Computed values

Task: estimate the HISS+SOC result for Zn₃SSeTe in Cm.
Answer: calculated direct band gap 2.417 eV and hole conductivity effective mass (directional harmonic mean) 0.305 m_0

Task: estimate the r2SCAN result for Cu₃Ba₂O₆ in P2/m.
Answer: VB1–VB2 splitting in the spin channel of the VBM 0.00 eV

Q: What does HSE06 give for Se₅S in P2/c?
A: The calculated Eg^dir is 1.67 eV.

Task: estimate the r2SCAN result for Sn₂Ti₂Sc₂O(100) in I4/mmm (thickness t = 10.3 Å).
Answer: mean nearest-neighbour (NN) spacing 2.360 Å, slab thickness between the outermost nuclei 8.549 Å and minimum nearest-neighbour distance 1.987 Å

Task: estimate the PBEsol result for Mg₃P₂O₈ in Cmce ((001) biaxial strain, ε∥ = +2%, ε⊥ = 0).
Answer: elastic strain energy 5.996 meV atom⁻¹ and average in-plane stress (tensile positive) 5.082 GPa

Task: estimate the HSE06 + spin-orbit coupling result for the InAs₁₋ₓSbₓ (x = 0.1875)/InAs interface grown on GaSb(001).
Answer: CBO (second layer − the first layer) -0.059 eV, VBO (first layer − the second layer) 0.211 eV, calculated bandgap of the first layer 0.111 eV and calculated bandgap of the second layer 0.263 eV

Q: What does PBEsol ΔSCF, scaled to measurement give for CaZn(CO3)2 in P-421m?
A: The predicted lowest Ce³⁺ 4f → 5d excitation energy is 3.25 eV.

Q: What does r2SCAN give for monoclinic La₂SiO₅ (absolute temperature 300 K)?
A: The lattice thermal conductivity (kL) is 3.1 W/m-K, the lattice thermal conductivity without isotope scattering is 3.1 W/m-K, the phonon thermal conductivity for a grain size of 100 nm is 2.3 W/m-K, the lattice thermal diffusivity αL is 1.4 mm²/s, the constant-volume heat capacity is 2.12 MJ/(m³ K) and the anharmonic phonon linewidth as a percentage of phonon frequency (weighted by heat capacity) is 2.6.

Q: What does r2SCAN0 give for La₂Si₃O₉ in P6₃/m?
A: The calculated energy band gap is 7.19 eV.

Task: estimate the r2SCAN result for ScMnY₂S₆ in P2₁/c.
Answer: maximum local spin magnetic moment μ_spin within a sphere 3.64 μB and relative energy of the lowest-lying non-altermagnetic spin structure (lowest altermagnet taken as zero) -6.4 meV per magnetic atom

Task: estimate the r2SCAN+U+rVV10 result for Mo₂Cs₃Br₉ in P6₃/mmc.
Answer: largest phonon frequency in the Brillouin zone 254 cm-1, maximum ωLO(Γ) 253 cm-1, centroid of the phonon DOS 104 cm-1, TD derived from the average phonon frequency 200 K, largest gap in the vibrational density of states (VDOS) 43 cm-1 and zero-point vibrational energy 19.4 meV atom⁻¹

Task: estimate the BEEF-vdW result for trirutile-type Ta₂NiO₆.
Answer: calculated energy band gap 1.63 eV

Q: What does r2SCAN give for Ti5MoGa3 in P63/mcm?
A: The average QTAIM atomic volume of Ti is 12.2 Å³, the average QTAIM atomic volume of Mo is 18.7 Å³ and the average QTAIM atomic volume of Ga is 20.7 Å³.

Q: What does r2SCAN give for Fe6Ge5 in C2/m?
A: The Fe RMS displacement per axis at 0 K is 0.043 Å and the Ge RMS displacement per axis at 0 K is 0.041 Å.

Q: What does r2SCAN give for Co₂Fe(110) in C2/m (thickness t = 6.8 Å)?
A: The calculated energy band gap is 0.00 eV.

Task: estimate the r2SCAN+rVV10 result for C₇H₁₉Cl₂CuN₃ in P1̄.
Answer: n(N 2p) per atom summed over filled states 3.8, mean energy of the filled nitrogen 2p states measured from the valence band edge -5.79 eV, n(H 1s) per atom summed over filled states 0.6, mean energy of the filled hydrogen 1s states measured from the valence band edge -5.82 eV, n(Cu 3d) per atom summed over filled states 9.4 and mean energy of the filled copper 3d states measured from the valence band edge -2.12 eV

Task: estimate the r2SCAN result for NbNiSr₂O₆ in I4/m.
Answer: enthalpy of formation -2.68 eV per atom

Q: What does derived from HSE06, and from the study of self-trapping (r2SCAN, with the carrier's self-interaction removed), with any spin-orbit correction give for Ta₂Zn₂NF₁₁ in I4/mmm?
A: The calculated separation of the self-trapped hole level from the CBM (any SOC correction included in the gap) is 2.02 eV.

Q: What does r2SCAN+rVV10 give for C₃H₄N₂O₂ in C2/c?
A: The energy above hull (E_hull) is 94 meV atom⁻¹, the cohesive energy of the solid is 4.87 eV per atom and the calculated density is 1.79 g cm⁻³.

Q: What does HSE06 give for NiNaO₂ in P2₁/c (applied [100]–[010] shear of +1.5%)?
A: The calculated energy band gap is 2.05 eV.

Task: estimate the r2SCAN+U result for K2UI2Cl4 in C2/m.
Answer: first-neighbor distance r(U–Cl) 2.62 Å, first-neighbor distance r(U–I) 3.06 Å and first-neighbor distance r(K–Cl) 3.25 Å

Q: What does r2SCAN+rVV10 with HSE06 band edges give for orthorhombic CaNb₂O₄ (100)/cubic InAs (100)?
A: The VBO (film − the substrate) is 0.327 eV and the CBO (film − the substrate) is 2.13 eV.

Q: What does r2SCAN give for Ga₂Au₃Ag in C2/c?
A: The R at λ = 450 nm is 69 %, the R at λ = 550 nm is 73 %, the R at λ = 633 nm is 74 % and the R at λ = 650 nm is 74 %.

Task: estimate the r2SCAN+rVV10 result for rutile RuO₂ (110) grown on tetragonal ZrAl₃ (001).
Answer: work of separation 3.66 J m⁻², minimum atom–atom distance between film and substrate 1.77 Å and contact potential difference (CPD) 1.24 eV

Task: estimate the r2SCAN result for NbNaCsOF₅ in Pbcn.
Answer: VB1–VB2 splitting 0.00 eV

Task: estimate the r2SCAN+rVV10 with HSE06 band edges result for an Ac-site vacancy (VAc) in AcCl₃ in P6₃/m (remark: further charges may be stable).
Answer: charge-state transition level (+3/+2) referenced to the VBM 0.41 eV, charge-state transition level (+3/+2) under the CBM 5.96 eV, charge-state transition level (+2/+1) referenced to the VBM 0.53 eV, charge-state transition level (+2/+1) under the CBM 5.84 eV, charge-state transition level (+1/-1) referenced to the VBM 1.36 eV and charge-state transition level (+1/-1) under the CBM 5.01 eV

Task: estimate the r2SCAN + spin-orbit coupling result for holes in CuLaTeS in P2₁/c (remark: The undoped crystal's own electrons and holes change the coefficient by 10 μV/K or more up to 10¹⁸ per cm³ at 600 K and up to 10¹⁹ at 900 K, and the second set's often at heavier doping and lower temperature too. Those values hang on the gap, and on giving electrons and holes the same relaxation time. r2SCAN usually makes a gap too narrow. HSE06 gives these bands a gap of 0.87 eV).
Answer: thermoelectric power (TEP) at 600 K with doping of 1e+18 per cubic centimetre 462 μV/K, thermoelectric power (TEP) at 600 K with doping of 1e+19 per cubic centimetre 320 μV/K, thermoelectric power (TEP) at 600 K with doping of 1e+20 per cubic centimetre 165 μV/K and thermoelectric power (TEP) at 600 K with doping of 1e+21 per cubic centimetre 64 μV/K

Task: estimate the r2SCAN+U result for CaFeF6 in P-1 (remark: without LO-TO splitting).
Answer: maximum zone-center phonon frequency (no LO-TO splitting) 651 cm-1

Q: What does HSE06 give for HgMg₆Se₃Te₄ in R3m?
A: The me* is 0.17 m_0.

Task: estimate the r2SCAN+U result for MoVCrO₇ in P1̄.
Answer: net magnetic moment μ 0.00 μB/atom

Q: What does r2SCAN+rVV10 give for NbS₂ in R3̄m?
A: The abs(CQ) for S is 2.63 MHz and the highest NQR transition frequency for S is 1.32 MHz.

Task: estimate the r2SCAN+rVV10 result for CdHgS₂(112̄0) in R3m (terminated by CdHgS2 over CdHgS2).
Answer: azimuthally averaged tensile surface stress 0.2 N/m